Simulation summary

| crystal | symmetry | theory | result | lab value |
|---|---|---|---|---|
| KP₂N₃F₂ | #31 | HSE | theoretical E_g^dir 6.58 eV | - |
| Cs2VOF5 | I4mm | HSE | theoretical E_g^dir 4.95 eV | - |
| vacancy-ordered double perovskite HfCs₂Br₆ | - | HSEsol | theoretical E_g^dir 4.41 eV; mass density 4.77 g/cm³; E_compound − E_competing phases -99 meV atom⁻¹ | - |
| Ga₂BaSe₄ | #66 | HSEsol | theoretical E_g^dir 2.89 eV; mass density 4.97 g/cm³; E_compound − E_competing phases -40 meV atom⁻¹ | density 4.78 g/cm³ (SrAl2Se4 type, directly measured density) |
| Li9Fe5O14 | C2 | r2SCAN+U | theoretical E_g^dir 0.54 eV | - |
| SbAsO4 | P21/m | HSE | theoretical E_g^dir 4.94 eV | - |
| (SCl2)(POCl3) | P21/m | r2SCAN+D4 | theoretical E_g^dir 2.25 eV | - |
| TlHCO₂ | #63 | HSE | theoretical E_g^dir 4.36 eV | - |
| BiMn₂Sr₂As₃ | #44 | HSE | theoretical E_g^dir 0.59 eV; mass density 5.87 g/cm³ | - |
| Cu₂Lu₂Se₃S | #11 | HSE | theoretical E_g^dir 2.33 eV | - |
| Zr₃LuTlS₈ | #8 | HSE | theoretical E_g^dir 1.99 eV | - |
| alpha-PbO2-type TiO₂ | - | HSE | theoretical E_g^dir 4.25 eV | TiO2 (anatase, I41/amd): smallest direct gap 3.98 eV (experiment quoted from earlier work) |
| AgYTe₂ | #227 | HSE | theoretical E_g^dir 1.88 eV | - |
| Ba2ZnAs2 | Ibam | r²SCAN | theoretical E_g^dir 1.06 eV | - |
| CuTlSb₂Te₄ | #36 | GGA-PBEsol | theoretical E_g^dir 0.19 eV | - |
| B2 CsH | - | HSE | theoretical E_g^dir 3.66 eV; mass density 3.95 g/cm³ | CsH (Fm-3m): band gap 4.4 eV (at zero pressure); CsH (cubic, Fm-3m): density 3.42 g/cm³ (298 K) |